DFT results

When CsGeSbI₆ in P3̄1c, trigonal is calculated with revPBE0, the calculated band gap is 3.76 eV.
When HoTe (100) on top of InP (110) is calculated with r2SCAN+rVV10, the shortest distance across is 2.73 Å and the interface dipole is -1.22 eV.
When La₄AuGa in P4/mmm, tetragonal is calculated with MACE-MPA-0 (machine-learned potential), the volume is 30.8 Å³/atom.
When MgRuGa in I4mm, tetragonal is calculated with r2SCAN meta-GGA, the unscreened plasma energy of free electrons is 4.21 eV, the least unscreened plasma energy over polarisations is 3.92 eV, the lowest plasmon is 17.55 eV, the sunlight absorbed by an opaque piece is 50 %, the daylight through a 10 nm film is 28 % and the width of hyperbolic range is 0.00 eV.
When ReMnC in P6₃mc, hexagonal (double counting: fixed, bands: r2scan, kelvin: 600) is calculated with r2SCAN+DMFT at 600 K with a fixed double counting, paramagnetic, the paramagnet's gap by DMFT is 0.0 eV and the mass enhancement by DMFT is 1.21.
When BaCr₂H₆ in Cmmm, orthorhombic is calculated with r2SCAN meta-GGA, the nearest neighbours (Cr–H) is 1.79 Å and the nearest neighbours (Ba–H) is 2.80 Å.
We ran r2SCAN meta-GGA on FePt₉Zn₂ in P4/mmm, tetragonal and found that its sizes of spin moments (with spin-orbit coupling, Fe) is 3.52 μB.
When Li on Sr's site in Sr2ZnP2 in Ibam is calculated with r2SCAN+rVV10 with HSE06 band edges, the transition level above valence band (0/-1) is 0.02 eV and the transition level below conduction band (0/-1) is 1.38 eV.
When O replacing As (OAs) in Ca₃Al₂As₄ in C2/c, monoclinic (8f site at (0.15, 0.09, 0.94), most favorable growth conditions for the defect) is calculated with r2SCAN with HSE06 band edges (remark: further charges may be stable), the formation energy with Fermi level at valence band top (charge +1) is 0.77 eV, the formation energy with Fermi level at valence band top (charge 0) is 2.05 eV and the formation energy with Fermi level at valence band top (charge -1) is 3.19 eV.
When unstrained BP (F-43m) is measured, the volume is 11.68 Å³/atom (diffraction). We ran rVV10 on boron phosphide in P6̄m2, hexagonal (ε_[11̄00] = -2%, uniaxial) and found that its volume is 16.3 Å³/atom.
We ran r2SCAN+U shifted to the HSE06 gap on ThUO₄ in R3̄m, rhombohedral and found that its refractive index at long wavelengths is 2.13, its electronic permittivity is 4.55, its refractive index at 589 nm is 2.20, its birefringence at long wavelengths is 0.044, its birefringence at 589 nm is 0.068 and its onset of direct absorption at 1 per μm is 2.60 eV.
When Rb₂YSbTe₄ in P2/m, monoclinic is calculated with r2SCAN meta-GGA, the lowest optical phonon at the zone centre (negative if imaginary) is 40.08 cm⁻¹, the mean electronic relative permittivity is 8.046 and the long-wavelength refractive index (mean over directions) is 2.837.
We ran Boltzmann equation in r2SCAN+rVV10 on pyrite-type CdSe₂ in Pa3̄, cubic (temperature: 300) and found that its mean lattice thermal conductivity at 300 K by the Boltzmann equation in r2SCAN is 1.69 W/(m K), its lattice thermal conductivity in its worst direction at 300 K by the Boltzmann equation in r2SCAN is 1.69 W/(m K), its ratio of the best direction's lattice thermal conductivity to the worst's at 300 K by the Boltzmann equation in r2SCAN is 1.00, its mean width of the phonons, as a share of their frequency, at 300 K by the Boltzmann equation in r2SCAN is 4.31 % and its share of the lattice thermal conductivity that is tunnelling between modes at 300 K by the Boltzmann equation in r2SCAN is 13.14 %.
Experimentally, TaSe2 (P63/mmc) has a plasma energy of 0.746 eV (along c, from the spectral weight below 2,000 cm⁻¹, by infrared reflectivity, on a single crystal). We ran r2SCAN+rVV10 on tantalum diselenide in P6₃mc, hexagonal and found that its plasma frequency is 4.27 eV, its rms Fermi velocity is 5.28 ×10⁵ m/s, its resistivity times mean free path is 15.1 ×10⁻¹⁶ Ω m², its lowest plasma frequency is 1.51 eV, its highest plasma frequency is 5.12 eV and its resistivity times mean free path along best axis is 10.8 ×10⁻¹⁶ Ω m².
When Ga₂Te₅ (100) on top of Si (111) is calculated with r2SCAN+rVV10, the shortest distance across is 2.55 Å.
We ran r2SCAN meta-GGA on CaAgGa₂ in Pnma, orthorhombic and found that its volume is 19.8 Å³/atom.
We ran r2SCAN+SOC on Ti replacing Ta (TiTa) in TaIrSi in Pnma, orthorhombic (on 1 of 8 sublattice sites) and found that its density of states within about 0.4 eV of the Fermi level is 0.333 states/eV per atom.
When Tl3NbSe2S2 in Fmm2 is calculated with r2SCAN+rVV10, the mean Bader basin volume (Tl) is 29.8 Å³, the mean Bader basin volume (Nb) is 14.9 Å³, the mean Bader basin volume (Se) is 33.8 Å³ and the mean Bader basin volume (S) is 30.6 Å³.
We ran r2SCAN meta-GGA on Rb₂NaNiCl₆ in P3̄m1, trigonal and found that its mean spins with what they induce (Ni) is 1 μB.
We ran HSE06 hybrid DFT on MgLaAl₂ in P4/mmm, tetragonal and found that its lowest optical phonon at the zone centre (negative if imaginary) is 92.08 cm⁻¹.
We ran optB88-vdW on TiNBr in R-3m and found that its lowest optical phonon at the zone centre (negative if imaginary) is 81.30 cm⁻¹.
When the (001) surface of LaFe2AsN in Cmcm (ending in half a plane of LaAs over Fe) is calculated with r2SCAN meta-GGA, the moment within spheres of topmost atoms (Fe) is 2.81 μB.
When KB₅O₆(OH)₄·2H₂O in Aea2, orthorhombic is calculated with r2SCAN+rVV10, the mean electron mass is 0.60 m_e.
When Y₃AgSiS₇ in P6₃, hexagonal is calculated with r2SCAN meta-GGA, the highest phonon frequency is 572 cm-1, the highest longitudinal phonon frequency at gamma is 572 cm-1, the mean phonon frequency is 219 cm-1, the Debye temperature of the mean phonon frequency is 419 K, the widest phonon gap is 93 cm-1 and the zero point energy is 40.6 meV/atom.
When the 121Sb Mössbauer parameters of Ba₈RhPt₂Sb in P2/m, monoclinic is calculated with r2SCAN meta-GGA, the isomer shift against InSb (Sb) is 0.55 mm/s, the quadrupole coupling (Sb) is 4.56 mm/s, the field gradient Vzz (Sb) is 10.4 ×10²¹ V/m² and the field gradient's asymmetry (Sb) is 0.99.
When Ni₅Ir₄Si₄ in I4/m, tetragonal is calculated with r2SCAN meta-GGA, the states at the Fermi level is 0.58 per eV per atom.
We ran HSE06 hybrid DFT on a neutral O vacancy defect (VO) in HgB₂SnO₆ in R3̄, rhombohedral (40-atom supercell, elemental reference states) (remark: doubtful: it includes the strain energy of another functional's geometry) and found that its defect formation energy is 5.01 eV.
When LaAu₂InGa in P4/nmm, tetragonal is calculated with r2SCAN meta-GGA, the field gradient Vzz (Ga) is -3.79 ×10²¹ V/m², the field gradient's asymmetry (Ga) is 0.00, the quadrupole coupling size (Ga) is 15.7 MHz and the highest NQR line (Ga) is 7.84 MHz.
When SrMgSn₂ in P4/mmm, tetragonal is calculated with r2SCAN meta-GGA, the field gradient Vzz (Sr) is -1.25 ×10²¹ V/m², the field gradient's asymmetry (Sr) is 0.00, the quadrupole coupling size (Sr) is 9.21 MHz, the highest NQR line (Sr) is 1.53 MHz, the field gradient Vzz (Mg) is -0.09 ×10²¹ V/m² and the field gradient's asymmetry (Mg) is 0.00.
We ran r2SCAN meta-GGA on CaAuBi in P6₃mc, hexagonal ((0001) in-plane biaxial strain of +3%, no out-of-plane cell relaxation) and found that its calculated band gap is 0.00 eV.
When Ba₂LaRhO₆ in Fm3̄m, cubic is calculated with r2SCAN meta-GGA, the field gradient Vzz (Ba) is 0.00 ×10²¹ V/m², the field gradient Vzz (La) is 0.00 ×10²¹ V/m², the field gradient Vzz (Rh) is 0.00 ×10²¹ V/m², the field gradient Vzz (O) is 5.83 ×10²¹ V/m², the field gradient's asymmetry (O) is 0.00 and the quadrupole coupling size (O) is 3.61 MHz.
We ran DFT (PBEsol) on Pt substituting for Ge in Heusler FeCo2Ge in Fm-3m (12.5% Pt) and found that its density of states within about 0.4 eV of the Fermi level is 0.923 states/eV per atom, its spin polarisation near the Fermi level is -55.58 %, its net spin moment of the cell is 42.63 μB and its largest spin moment on one atom is 2.832 μB.